First-principles data

[vdW-DF-C09] K₅CoSeO₂ [P4/mmm]: largest local magnetic moment (spin contribution) = 1.651 Bohr magnetons
[HSE06] Lu₂Fe₂O₃Se₂ [I4/mmm]: largest local magnetic moment (spin contribution) = 3.351 Bohr magnetons
[MS2] CaCrF₅ [C2/m]: largest local magnetic moment (spin contribution) = 2.800 Bohr magnetons
[LDA] 2H-VSe2 [P63/mmc]: largest local magnetic moment (spin contribution) = 0.426 Bohr magnetons
[PBEsol+SOC] orthorhombic CuGeO₃, -0.5% biaxial strain in the (001) plane (remark: not the ground state): largest local magnetic moment (spin contribution) = 0.612 Bohr magnetons, maximum on-site orbital magnetic moment (absolute value) = 0.056 Bohr magnetons
[r2SCAN] Na₂ScAgF₆ [R3], neutral interstitial fluorine, 30-atom cell: largest local magnetic moment (spin contribution) = 0.373 Bohr magnetons
[AM05] CrPt3 [P63/mmc], spins up-down-up-down: largest local magnetic moment (spin contribution) = 2.366 Bohr magnetons [experiment: CrPt3 (Pm-3m): ordered moment 2.88 μB (for Cr, polarized neutron diffraction)]
[TASK] Cr₂TiO₄ [C2/c]: largest local magnetic moment (spin contribution) = 3.721 Bohr magnetons
[PBEsol] Cu₂MnSiS₃Se [Cm], at 5 GPa: largest local magnetic moment (spin contribution) = 4.040 Bohr magnetons
[r2SCAN] Mg₄Zn₁₂S₄Te₁₁I [Cm] (remark: doubtful): largest local magnetic moment (spin contribution) = 0.000 Bohr magnetons
[HSE03] Mn₃GaN [R3̄m]: largest local magnetic moment (spin contribution) = 2.968 Bohr magnetons [experiment: Mn3GaN (cubic, Pm-3m): ordered moment 2.34 μB (for Mn, 4.2 K)]
[HSE12] Mg₂VI₆ [C2/m]: largest local magnetic moment (spin contribution) = 2.824 Bohr magnetons
[r2SCAN+rVV10] rhombohedral CrCl₃, 2D slab, 2 layers: largest local magnetic moment (spin contribution) = 2.956 Bohr magnetons
[HSE06] ZnV2O4 [R3m], spins ferromagnetic: largest local magnetic moment (spin contribution) = 1.894 Bohr magnetons [experiment: ZnV2O4 (Fd-3m): ordered moment 0.65 μB (for V, in the slightly tetragonal phase below 51 K, at 1.8 K, by neutron diffraction, on a powder)]
[PBEsol] Cs2Eu2AsSb [P4mm]: largest local magnetic moment (spin contribution) = 6.627 Bohr magnetons
[v2-sregTM] Cr₆Rh₅Pt [Immm] (remark: doubtful: the run may have ended in a false, metastable or unconverged electronic or spin state): largest local magnetic moment (spin contribution) = 2.180 Bohr magnetons